Computed values

Compound, Symmetry, Case, Functional, Remark, Result
rhombohedral Ti8C5 (01-12)/rock-salt MgO (100) interface, -, -, r2SCAN+rVV10, -, shortest distance across 2.12 Å; interface dipole 2.18 eV
cubic MgLuCu2, Fm-3m, -, WC, -, lowest optical phonon at the zone centre (negative if imaginary) 105.0 cm⁻¹
Sr2Sn, Pnma, "Sr vacancy, site 4c at 0.02 0.25 0.18, in the growth that favours it most", r2SCAN with HSE06 band edges, -, formation energy with Fermi level at valence band top (charge +2) 2.45 eV; formation energy with Fermi level at valence band top (charge 0) 1.92 eV; formation energy with Fermi level at valence band top (charge -1) 1.93 eV; formation energy with Fermi level at valence band top (charge -2) 1.98 eV
orthorhombic HfIrZn, Cmcm, (010) face, DFT (r2SCAN), -, surface energy 1.8 J/m2
tetragonal HgZnTe2, P-4m2, point defect Te_Zn, r2SCAN+rVV10 with HSE06 band edges, further charges may be stable, emission width at 300 K (electron capture at charge +1) 0.33 eV
triclinic Hf7TiO16, P1, -, hybrid DFT (HSE06), -, net moment 0.0 μB/atom
rhombohedral Bi2TeS2, R3m, "point defect V_Bi, site 3a at 0 0 0.21, in the growth that favours it most", r2SCAN+rVV10 with HSE06 band edges, further charges may be stable, formation energy with Fermi level in mid gap 1.48 eV
tetragonal Ti4CoRh, P4/mmm, -, DFT (r2SCAN), -, states at the Fermi level per eV per atom of its element (Ti 3d) 0.60; states at the Fermi level per eV per atom of its element (Co 3d) 0.30; states at the Fermi level per eV per atom of its element (Rh 4d) 0.24
CaZn2Sn2, C2/m, -, DFT (r2SCAN), -, colour CIELAB (L*) 81; colour CIELAB (a*) 3; colour CIELAB (b*) -3; colour CIELAB (C*) 4
tetragonal Li4Au5, I4/mmm, -, DFT (r2SCAN), -, field gradient Vzz (Li) 0.08 ×10²¹ V/m²; field gradient's asymmetry (Li) 0.70; quadrupole coupling size (Li) 0.074 MHz; highest NQR line (Li) 0.040 MHz
Na5TbW4O16, I41/a, -, DFT (r2SCAN), 4f levels left out, energy above hull 0.0 meV/atom; density 5.69 g/cm³; formation energy with spin-orbit coupling -2.515 eV/atom
monoclinic AgVOF4, P21/c, -, DFT (r2SCAN), -, nearest neighbours (V–O) 1.59 Å; nearest neighbours (V–F) 1.79 Å; nearest neighbours (Ag–F) 2.34 Å
tetragonal LiBaGa2AlN4, I4/m, -, "an estimate of Ce³⁺'s light (PBEsol ΔSCF and a learned potential's force constants, scaled to measurement)", -, estimated energy of Ce³⁺'s 5d-4f emission 1.98 eV
monoclinic Cs2NaAs7, P21/c, -, r2SCAN+rVV10, -, mean Bader basin volume (Cs) 40.4 Å³; mean Bader basin volume (Na) 10.8 Å³; mean Bader basin volume (As) 33.2 Å³
monoclinic AgZnGa4, P2/c, -, DFT (r2SCAN), -, reflectance (450 nm) 81 %; reflectance (550 nm) 80 %; reflectance (633 nm) 79 %; reflectance (650 nm) 79 %
Li2CaUF8, I-4, -, r2SCAN+U, -, mean Bader charge (Li) 0.92 e; mean Bader charge (Ca) 1.70 e; mean Bader charge (U) 2.91 e; mean Bader charge (F) -0.81 e